First-principles data

In3AlAs2Sb2 [P3m1]; DFT (PBEsol); softest optical mode frequency at q = 0 (negative if unstable) 25.94 1/cm
Y5Ru [C2/m]; DFT (r2SCAN); mean atoms-in-molecules (AIM) basin volume for Y 27.1 Å³; mean atoms-in-molecules (AIM) basin volume for Ru 37.9 Å³
C2H6N4Se2 [P21/c]; HSE06+D3; minimum distance from H to its nearest neighbors 1.021 angstrom; longest H bond length in the first coordination shell 1.027 angstrom
GaS [R-3m]; r2SCAN+rVV10 shifted to the HSE06 gap; ordinary-ray index of refraction at a wavelength of 589 nm 2.61; refractive index at 589 nm for light polarized along c 2.63; vs expt.: GaS (P63/mmc): refractive index 2.715 (at 633 nm); GaS (beta, hexagonal layered, P63/mmc): refractive index 2.65 (single crystal, at 1000 nm, in the basal plane, 300 K, optical transmission and reflection)
Hf2ZrAs2 [P4/mbm]; DFT (r2SCAN); distance between the nearest hafnium and arsenic atoms 2.74 angstrom; distance between the nearest zirconium and arsenic atoms 2.79 angstrom
Fe(CO3)(SO4) [P-1]; r2SCAN+U+rVV10 shifted to the HSE06 gap; static refractive index n(0) 1.89; ε_∞ 3.56; refractive index at 589 nm 2.20; long-wavelength Δn 0.495; optical anisotropy Δn (589 nm) 1.096; photon energy hν at the 1 per micron onset of direct absorption 2.41 eV
Zn2CoF6 [C2/c]; r2SCAN+U; electric field gradient V_zz at Zn 3.98 ×10²¹ V/m²; Zn quadrupolar asymmetry parameter η_Q 0.50; size of the Zn NMR quadrupolar coupling C_Q 11.7 MHz; highest-frequency Zn NQR line 3.37 MHz; electric field gradient V_zz at Co -8.56 ×10²¹ V/m²; Co quadrupolar asymmetry parameter η_Q 0.54
Sr3CdPtO6 [R-3c], at 600 K; DFT (r2SCAN); a-axis lattice thermal conductivity 2.0 W/(m K); lattice thermal conductivity along [010] 2.0 W/(m K); LTC along the c-axis 3.0 W/(m K)
(100) KScRu2O6 surface [Imm2], 5.6 Å thick; DFT (r2SCAN); specific surface energy 0.9 J/m^2
rock-salt ScBi; r2SCAN+rVV10; bulk modulus B 66 GPa
RaMg2Se3 [Immm]; r2SCAN+rVV10; energy above hull (E_hull) 18 meV/atom; cohesive energy 3.96 eV per atom; volumetric mass density 5.26 g/cm³; energy of formation including the spin-orbit interaction -1.723 eV per atom
Pt2RhTe6 [C2/m]; r2SCAN+rVV10; average interband dielectric loss factor ε″ over the 800–2500 nm band 17
ZnP [Pbca]; HSE06 + spin-orbit coupling; intrinsic Seebeck coefficient at 900 K -156 uV/K
amorphous Sn24.9Ga7.4In2.8O65; r2SCAN+rVV10 (remark: a learned potential made the glass); vibrational specific heat (harmonic, T = 500 K) 0.460 J/(g K); vibrational specific heat (harmonic, T = 600 K) 0.475 J/(g K)
PbHgMn2Cl8 [P2/m]; r2SCAN+U+rVV10 shifted to the HSE06 gap; n(589 nm) at 43° from c 2.03; refractive index for 589 nm light polarised parallel to the b-axis 2.04; 589 nm refractive index along an indicatrix axis inclined at 44° to a 2.06
defect chalcopyrite MnGa2Se4, Ag incorporated on the Mn sublattice (Ag_Mn), on 1 of 5 sublattice sites; hybrid DFT (HSE06); calculated max. energy gap near E_F 1.947 eV; net magnetic moment of the simulation cell (spin only) 19 μ_B; largest on-site spin moment 4.462 μ_B; vs expt.: undoped MnGa2Se4 (I-4): band gap 2.5 eV (single crystal, 298 K, optical absorption edge)